First-principles data

Eu<sub>Li</sub> in (H<sub>3</sub>O)LiSO<sub>4</sub> (Pna2<sub>1</sub>) was studied in HSE06 hybrid DFT (remark: further charges may be stable), where its (2+/1+) level relative to the valence band maximum equals 2.38 eV, its (2+/1+) level's depth below the conduction band minimum equals 5.32 eV, its (1+/0) level relative to the valence band maximum equals 7.19 eV and its donor ionization energy (1+/0) equals 0.50 eV.

Mg2HgZn5Se8 (P3m1) (on the lattice of Mg2HgZn5S8) was studied in PET-OMat-S+D3(BJ) (machine-learned potential), where its lowest optical phonon frequency at Γ (imaginary shown as negative) equals -26.98 1/cm.

C<sub>6</sub>H<sub>4</sub>N<sub>2</sub>S<sub>2</sub> (P2<sub>1</sub>/c) was studied in r2SCAN+rVV10, where its density-of-states mass of conduction electrons equals 5.8 m₀, its N<sub>C</sub> (300 K) equals 3.5e+20 cm⁻³, its gap to the next-higher conduction band equals 0.00 eV, its effective mass (holes) equals 3.0 m₀, its valence band DOS mass equals 9.6 m₀ and its valence-band effective DOS at 300 K equals 7.4e+20 cm⁻³.

La<sub>2</sub>MgFeO<sub>6</sub> (C2/m) was studied in r2SCAN+U, where its band gap pressure coefficient equals -5.5 meV/GPa, its computed change in band gap per unit volumetric strain equals 0.82 eV, its computed direct-gap volume deformation potential a<sub>V</sub> equals 0.54 eV, its volume scaling exponent of the magnetic moment equals 0.24 and its bulk modulus (K) equals 149 GPa.

Within r2SCAN+rVV10, Al<sub>2</sub>BiAs (I-42d) is found to have an average on-site force constant of Al of 136 N/m, an average on-site force constant of Bi of 140 N/m and an average on-site force constant of As of 160 N/m.

Within r2SCAN meta-GGA, Ga3AlP3Sb (R3m) (remark: without LO-TO splitting) is found to have a top zone-centre optical mode of 448 1/cm.

α-gallium(III) oxide (-1.2% biaxial strain in the (10-10) plane) was studied in DFT (PBEsol), where its lowest optical phonon frequency at Γ (imaginary shown as negative) equals 156.2 1/cm, its average high-frequency dielectric constant equals 4.396 and its directionally averaged long-wavelength refractive index equals 2.097. In experiments on Ga2O3 (R-3c), the refractive index is 2.01 (film, 269 nm, at 633 nm, spectroscopic ellipsometry). In experiments on unstrained Ga2O3 (α, corundum, R-3c), the electronic permittivity is 3.69.

Na4TeO5 (P-1) was studied in r2SCAN meta-GGA, where its computed E<sub>g</sub>^dir (with SOC) equals 3.04 eV.

La<sub>2</sub>MgSnO<sub>6</sub> (P2<sub>1</sub>/c) was studied in HSE06 hybrid DFT, where its V/N equals 13 Å3/atom.

Be<sub>2</sub>Si<sub>3</sub>C<sub>4</sub> (P-4m2) was studied in r2SCAN meta-GGA, where its V/N equals 9 Å3/atom.

Within HSE06 hybrid DFT, TeO<sub>2</sub> (tellurium dioxide) (Fdd2) is found to have a magnetic moment per atom of 0.0 Bohr magnetons per atom.

Within r2SCAN meta-GGA, BaSrPt<sub>10</sub> (Pmmm) is found to have a V/N of 19 Å3/atom.